Q: What does DFT-r2SCAN give for scheelite-type CaMoO4 (I41/a)?
A: The calculated bandgap is 3.81 eV.
Measurements on it find a band gap of 4.76 eV (single crystal, optical absorption edge).

Task: estimate the DFT-r2SCAN result for Ba2Ag6In (P-3m1).
Answer: ε″ (interband, 3 eV) 5.1 and ε″ (interband, 5 eV) 4.0

Q: What does r2SCAN+rVV10 give for KEuPS4 (No. 62)?
A: The density of states effective mass for electrons is 1.6 m_0, the effective density of states in the conduction band at room temperature is 5.1e+19 cm^-3, the spacing of the two lowest conduction bands in the spin channel of the CBM is 0.00 eV, the energy distance to the bottom of the conduction band of opposite spin is 0.05 eV, the DOS effective mass m*_DOS (holes) is 16 m_0 and the valence-band effective DOS at room temperature is 1.6e+21 cm^-3.

Task: estimate the r2SCAN+D3(BJ) result for 2H-WS2 (P63/mmc) (+2% biaxial strain in the (0001) plane).
Answer: elastic strain energy 13.31 meV atom⁻¹ and mean in-plane normal stress in the tension-positive convention 5.844 GPa

Q: What does DFT-PBEsol give for SrAlSi2 (No. 164)?
A: The lowest ω_opt(Γ) (< 0 if imaginary) is 76.14 cm-1, the phonon-induced electrical resistivity parallel to the basal plane at room temperature is 35.91 micro-ohm cm, the 300 K lattice-scattering resistivity along c is 121.2 micro-ohm cm, the electron-phonon mass enhancement parameter λ is 0.321 and the mean free path of electrons at room temperature is 8.286 nm.

Task: estimate the PET-MAD-S 1.6 (machine-learned potential) result for WNb2Ge2Si4 (No. 12).
Answer: ΔHf -0.29 eV atom⁻¹

Q: What does DFT-r2SCAN give for Sr3Ga2NbO9 (No. 164)?
A: The shear modulus G is 88.9 GPa, the modulus of elasticity is 227 GPa, the Poisson's ratio is 0.28, the D_calc is 5.81 g/cm^3, the bulk modulus −V(∂P/∂V) is 171 GPa and the universal anisotropy index (5G_V/GR + KV/KR − 6) is 0.00.

Q: What does DFT-HSE06 give for a random alloy of Y1.5Sc4.5WO12 (R-3)?
A: The separation between the VBM and the conduction-band edge close to wave vector (0.33, 0.5, 0.05) is 4.72 eV, the separation between the VBM and the conduction-band edge close to wave vector (0.53, 0.27, 0.07) is 4.77 eV, the bandgap to the lowest conduction state at the zone-edge wave vector (0, 1, 0.5) is 4.81 eV and the separation between the VBM and the conduction-band edge close to wave vector (0.47, −0.4, 0.17) is 4.89 eV.

Q: What does DFT-r2SCAN give for BaMgGe(100) surface (No. 129) (terminated by BaMgGe over BaMgGe)?
A: The surface energy is 0.81 J/m².

Q: What does r2SCAN+rVV10 shifted to the HSE06 gap give for KAuNpSe3 (No. 63)?
A: The refractive index n along [100] at λ = 589 nm is 3.39, the nb(589 nm) is 2.74 and the real part of the refractive index for E ∥ c at 589 nm is 3.48.

Task: estimate the DFT-r2SCAN result for ScTi3S6 (No. 2).
Answer: density of states at the Fermi level 0.19 per eV per atom

Q: What does DFT-r2SCAN give for Ni5AlB2 (No. 71)?
A: The ε″ (interband, 3 eV) is 11 and the ε″ (interband, 5 eV) is 9.3.

Q: What does r2SCAN+rVV10 give for HfS3 (No. 11)?
A: The shallow-donor binding energy in the hydrogenic effective-mass approximation is 208.1 meV, the hydrogenic donor radius is 3.6 Å and the static relative permittivity εr screening a point charge is 9.4.

Task: estimate the r2SCAN+rVV10 with HSE06 band edges result for F-43m DyNiSb(110) on F-43m GaAs(110) (remark: 4f levels left out).
Answer: valence band offset (DyNiSb relative to GaAs) 0.245 eV and conduction band offset (DyNiSb relative to GaAs) -0.629 eV

Q: What does DFT-r2SCAN give for RbKAgF6 (No. 8)?
A: The separation of the two highest valence bands in the VBM spin channel is 0.94 eV.

Task: estimate the r2SCAN+rVV10 result for BaBAsS4 (Pnma).
Answer: one-dimensional rms displacement of Ba atoms at 298 K 0.125 Å, one-dimensional rms displacement of B atoms at 298 K 0.114 Å, one-dimensional rms displacement of As atoms at 298 K 0.122 Å and one-dimensional rms displacement of S atoms at 298 K 0.132 Å

Q: What does DFT-r2SCAN give for Mn2CoPo3 (No. 193)?
A: The largest atom-resolved magnetic moment is 4.34 μ_B, the saturation magnetisation μ_0M_s is 0.00 T, the magnitude of the spin polarization at the Fermi level is 0.00 % and the ferromagnetic stabilization energy relative to the lowest competing magnetic order is -65 meV per magnetic atom.

Q: What does DFT-r2SCAN give for SrAg3Sn (No. 8)?
A: The L* value is 84, the CIELAB a* is -2, the colour coordinate b* is 3 and the C*ab is 4.

Task: estimate the r2SCAN+rVV10 shifted to the HSE06 gap result for MgI2·2H2O (C2/m).
Answer: long-wavelength limit of the optical refractive index n∞ 1.81, high-frequency relative permittivity 3.26, RI at 589 nm 1.85, Δn(λ → ∞) 0.092, birefringence at a wavelength of 589 nm 0.100 and Abbe number 30

Task: estimate the DFT-r2SCAN result for NaAg3Sc4S8 (No. 5).
Answer: net spin moment 0.00 μ_B/atom

Q: What does DFT-r2SCAN give for Ti4W2Al3C3 (No. 15)?
A: The shear modulus G is 131 GPa, the modulus of elasticity is 316 GPa, the Poisson's ratio is 0.21, the D_calc is 6.98 g/cm^3, the bulk modulus −V(∂P/∂V) is 180 GPa and the universal anisotropy index (5G_V/GR + KV/KR − 6) is 0.03.

Q: What does DFT-r2SCAN give for In2TeO6 (No. 150)?
A: The average vibrational frequency of the indium atoms is 171 cm-1, the average vibrational frequency of the tellurium atoms is 262 cm-1 and the average vibrational frequency of the oxygen atoms is 466 cm-1.

Task: estimate the PET-MAD-S 1.6 (machine-learned potential) result for Ba2LaZrO6 (C2/m) (at 8 GPa).
Answer: lowest ω_opt(Γ) (< 0 if imaginary) 79.32 cm-1

Q: What does DFT-r2SCAN give for ScRhPdGa (I-4m2)?
A: The main component Vzz of the EFG tensor at Pd is 3.30 ×10²¹ V/m², the asymmetry parameter η of the Pd EFG tensor is 0.00, the Pd quadrupolar coupling constant CQ (absolute value) is 52.7 MHz, the highest nuclear quadrupole resonance frequency of palladium is 15.8 MHz, the main component Vzz of the EFG tensor at Ga is -1.11 ×10²¹ V/m² and the asymmetry parameter η of the Ga EFG tensor is 0.00.

Q: What does DFT-PBEsol give for RhCu5 (Cmmm) (remark: without LO-TO splitting)?
A: The highest phonon wavenumber at q = 0 (without LO–TO splitting) is 261 cm-1.

Q: What does r2SCAN + spin-orbit coupling give for p-type carriers in Ba2SrSnS4 (No. 74)?
A: The S (300 K, doping 1e+18 cm⁻³) is 622 μV/K, the S (300 K, doping 1e+19 cm⁻³) is 424 μV/K, the S (300 K, doping 1e+20 cm⁻³) is 238 μV/K and the S (300 K, doping 1e+21 cm⁻³) is 95 μV/K.

Task: estimate the r2SCAN+rVV10 result for antifluorite Rb2O(111) surface (terminated by Rb over O, from the bulk band edges) (remark: The ionisation energy lies outside the usual range, so it may be wrong).
Answer: surface electron affinity -0.05 eV

Task: estimate the DFT-r2SCAN result for YPd (No. 63).
Answer: single-crystal elastic constant C44 37.3 GPa, single-crystal elastic constant C55 33.6 GPa and single-crystal elastic constant C66 26.1 GPa

Task: estimate the PET-OMAD-S (machine-learned potential) result for Cu3PS4 (P-43m).
Answer: lowest ω_opt(Γ) (< 0 if imaginary) 79.32 cm-1

Task: estimate the DD-RSH-CAM result for a Mo-on-Ga substitution in beta-Ga2O3 (4i site at (0.09, 0, 0.29)).
Answer: (3+/2+) CTL above the VBM 2.53 eV, (3+/2+) CTL below the CBM 3.20 eV, (2+/+) CTL above the VBM 3.40 eV, (2+/+) CTL below the CBM 2.32 eV, (+/0) CTL above the VBM 5.36 eV and (+/0) CTL below the CBM 0.37 eV

Q: What does HLE17 give for a neutral S-on-Se antisite (site 1 of 5) in Ta2W3S5Se5 (No. 8) (periodic cell with 30 atoms)?
A: The DOS near EF (about ±0.4 eV) is 0.267 states/eV per atom.

Q: What does DFT-r2SCAN give for a Ge-on-Ga substitution in ordered Mg2In2.5Ga0.5 (No. 123) (1 of 4 replaced) (remark: doubtful: the k-mesh, or the interpolation on it, may be too coarse)?
A: The lattice parameter a is 3.262 Å, the unit cell dimension c is 21.26 Å, the ⟨d⟩ from the doped site to its 12 NNs is 3.150 Å and the relative change in volume per atom is 0.196 %.